crystal & space group & system & theory & remark & top optical phonon [cm-1] & expt. \\
\hline
Sn2Cs2Cl5I & Amm2 & +2% biaxial strain parallel to (001) & MACE-MPA-0 (machine-learned potential) & without LO-TO splitting & 258 & - \\
Mo2Si3C5 & R3m & under uniaxial strain of -1.5% in the [0001] direction & r2SCAN & without LO-TO splitting & 822 & - \\
Pt3ZrS8 & P-3m1 & - & PET-OMat-S+D3(BJ) (machine-learned potential) & without LO-TO splitting & 347 & - \\
AlMo2Sb3 & P-4m2 & - & MACE-MPA-0 (machine-learned potential) & without LO-TO splitting & 312 & - \\
MoPt2-type Pt2W & - & pressure: 4 GPa & EAM (force field) & without LO-TO splitting & 141 & - \\
Cd8IrCu3 & Pm-3m & - & PET-OMat-S (machine-learned potential) & without LO-TO splitting & 162 & - \\
Si3H12GaN & R3m & - & r²SCAN+D3(BJ) & without LO-TO splitting & 2287 & - \\
Sc6As2PSe3 & C2/m & - & PBEsol & without LO-TO splitting & 317 & - \\
Cu2PO5H & P21/c & - & r2SCAN & without LO-TO splitting & 3621 & Cu2PO5H (Pnnm): highest zone-centre phonon 3470 cm⁻¹ (powder, FTIR transmission) \\
half-Heusler IrTaGe & - & - & SevenNet-l3i5 (machine-learned potential) & without LO-TO splitting & 175 & - \\
Cu3AsS4 & P-43m & (001) biaxial strain, ε_∥ = +2.4%, ε_⊥ = 0 & PBEsol & without LO-TO splitting & 307 & - \\
monoclinic wolframite-type WCuO4 & - & - & r2SCAN & not the ground state; without LO-TO splitting & 911 & WCuO4 (P-1): highest zone-centre phonon 905.9 cm⁻¹ (single crystal, Raman scattering) \\
Ti2VS3Se3 & P3m1 & - & rVV10 & without LO-TO splitting & 368 & - \\
ZnMg2BN3 & P63/mmc & - & GAM & without LO-TO splitting & 1828 & - \\
CuRhZrSc & F-43m & +0.75% biaxial strain parallel to (001) & PBEsol & without LO-TO splitting & 238 & - \\
Nb3SrBa2O9 & Cmmm & - & SevenNet-l3i5 (machine-learned potential) & without LO-TO splitting & 545 & - \\